Simulation summary

Compound  Symmetry  Functional  Bulk modulus B0 [GPa]  experimental value
calcite-type aluminum orthoborate  R-3c  r2SCAN  227  bulk modulus 207.2 GPa (synchrotron powder XRD in a diamond anvil cell at room temperature)
Zn6Au2Mg  C2/m  r2SCAN  87  -
AlAg2Sr2  Immm  PET-OMAD-S (machine-learned potential)  40  -
Heusler SnTiRu2  -  r2SCAN  225  -
VAg2BeSe4  I-4  MACE-MPA-0 (machine-learned potential)  49  -
Fr2GeCl4  I4/mmm  PBEsol  20  -
Cu3Al  Pmmm  PBEsol  148  -
TiCr5Ga2  P-4m2  PBEsol  213  -
Nb2S  C2/m  r2SCAN  139  -
ScAu  P21/m  r2SCAN  102  -
wolframite-type magnesium tungstate  P2/c  AM05, under hydrostatic pressure  136  bulk modulus 144 GPa (single crystal, high-pressure single-crystal diffraction of Macavei and Schulz)
AuAgCe2Si2  P3m1  MACE-MPA-0 (machine-learned potential)  69  -
Al2Hf5C3  R-3m  PBEsol  155  -
Nd3Sc2Ge3  P63/mcm  PBEsol  68  -
CaSrNaGeN3  C2/c  r2SCAN  86  -
C14H13NO4  Pc  r2SCAN+rVV10  14  -
TaGeSb  P4/nmm  r2SCAN  137  -
Al2Rh4CrSc  P4/mmm  r2SCAN  191  -
half-Heusler CoHfSb  -  revPBE+D3  156  -
Ba2CaB6O12  R-3c  r2SCAN  56  -
Zr4GaN3  P63/mmc  r2SCAN+rVV10  198  -
In2NiSc6  P-62m  r2SCAN  73  -
In3Zr5B  P63/mcm  r2SCAN  102  -
NaHf2As3O12  R-3c  r2SCAN  87  -